First-principles data

Calculations on CsFeUO5 in P-3m1, No. 164 with DFT (PBEsol) yield a largest atomic magnetic moment of 3.14 Bohr magnetons, a magnetization of 0.00 T and an energy gain of the FM state over the most stable alternative spin configuration of -290 meV per magnetic atom.
With r2SCAN meta-GGA, we obtain for NiFeVO5 in C2/c, No. 15 a largest atomic magnetic moment of 3.80 Bohr magnetons, a magnetization of 0.00 T and an energy gain of the FM state over the most stable alternative spin configuration of -122 meV per magnetic atom.
Calculations on YbPSO7 in P1 with r2SCAN meta-GGA (remark: the magnetic order is undecided) yield a largest atomic magnetic moment of 0.94 Bohr magnetons, a magnetization of 0.07 T and an energy gain of the FM state over the most stable alternative spin configuration of 0.0 meV per magnetic atom.
With r2SCAN meta-GGA, we obtain for NbMnP in Pnma, No. 62 a largest atomic magnetic moment of 2.48 Bohr magnetons, a magnetization of 0.00 T, a Fermi-level spin polarization magnitude of 0.0 % and an energy gain of the FM state over the most stable alternative spin configuration of -95 meV per magnetic atom. Experiment gives NbMnP (Pnma) an ordered moment of 1.2 μB (orthorhombic Pnma, for Mn, earlier magnetic structure determination).
With r2SCAN meta-GGA, we obtain for BiCu2Pd4O8 in I4/mmm, No. 139 a largest atomic magnetic moment of 0.59 Bohr magnetons, a magnetization of 0.16 T and an energy gain of the FM state over the most stable alternative spin configuration of 14 meV per magnetic atom.
Calculations on ordered Na0.4Li0.6FeO2 in Pm, No. 6 with r2SCAN+U (remark: the magnetic order is undecided) yield a largest atomic magnetic moment of 4.01 Bohr magnetons, a magnetization of 1.34 T and an energy gain of the FM state over the most stable alternative spin configuration of -14 meV per magnetic atom.
Calculations on Ti4Co5Si2As2 in Cmm2 with r2SCAN meta-GGA yield a largest atomic magnetic moment of 1.24 Bohr magnetons, a magnetization of 0.09 T, a Fermi-level spin polarization magnitude of 15 % and an energy gain of the FM state over the most stable alternative spin configuration of 20 meV per magnetic atom.
Calculations on ordered MnNi2Ga0.5Al0.5 in P4/mmm, No. 123 with r2SCAN meta-GGA yield a largest atomic magnetic moment of 3.66 Bohr magnetons, a magnetization of 1.17 T, a Fermi-level spin polarization magnitude of 4 % and an energy gain of the FM state over the most stable alternative spin configuration of 62 meV per magnetic atom.
Calculations on MnFe2As3 in P63/mcm, No. 193 with DFT (PBE) yield a largest atomic magnetic moment of 2.43 Bohr magnetons, a magnetization of 0.00 T, a Fermi-level spin polarization magnitude of 0.0 % and an energy gain of the FM state over the most stable alternative spin configuration of -3 meV per magnetic atom.
Calculations on TlCrS2 in R3m, No. 160 with r2SCAN meta-GGA yield a largest atomic magnetic moment of 2.37 Bohr magnetons, a magnetization of 0.00 T, a Fermi-level spin polarization magnitude of 0.0 % and an energy gain of the FM state over the most stable alternative spin configuration of -109 meV per magnetic atom. Experimentally, TlCrS2 (phase not stated) has a saturation moment per atom of 0.497 μB (powder, 3 K).
With r2SCAN meta-GGA, we obtain for CrSiB in Cmcm, No. 63 a largest atomic magnetic moment of 0.51 Bohr magnetons, a magnetization of 0.00 T, a Fermi-level spin polarization magnitude of 0.0 % and an energy gain of the FM state over the most stable alternative spin configuration of -17 meV per magnetic atom.
With r2SCAN meta-GGA, we obtain for MnCoPt2 in P4/mmm, No. 123 a largest atomic magnetic moment of 3.94 Bohr magnetons, a magnetization of 0.00 T, a Fermi-level spin polarization magnitude of 0.0 % and an energy gain of the FM state over the most stable alternative spin configuration of -44 meV per magnetic atom.
With DFT (PBE), we obtain for EuCo2As2 in I4/mmm, No. 139 a largest atomic magnetic moment of 6.71 Bohr magnetons, a magnetization of 1.14 T, a Fermi-level spin polarization magnitude of 27 % and an energy gain of the FM state over the most stable alternative spin configuration of 2 meV per magnetic atom. Experiment gives it a saturation moment per atom of 1.408 μB (body-centered tetragonal ThCr2Si2 type, 2 K, high-field magnetization).
Calculations on CaMnSi2O6 in C2, No. 5 with r2SCAN+U yield a largest atomic magnetic moment of 4.24 Bohr magnetons, a magnetization of 0.00 T and an energy gain of the FM state over the most stable alternative spin configuration of -9 meV per magnetic atom.
With r2SCAN+rVV10, we obtain for Rh2CoSb in I4/mmm, No. 139 a largest atomic magnetic moment of 1.96 Bohr magnetons, a magnetization of 0.44 T, a Fermi-level spin polarization magnitude of 7 % and an energy gain of the FM state over the most stable alternative spin configuration of 113 meV per magnetic atom. In the lab, it shows an ordered moment of 1.95 μB (single crystal, for Co, 25 K, XMCD sum rules) and a saturation moment per atom of 0.65 μB (tetragonal D0_22 Heusler, single crystal, 2 K, magnetometry).
With r2SCAN meta-GGA, we obtain for RbNa2Mn3P3 in P4/nmm, No. 129 a largest atomic magnetic moment of 3.81 Bohr magnetons, a magnetization of 0.00 T and an energy gain of the FM state over the most stable alternative spin configuration of -514 meV per magnetic atom.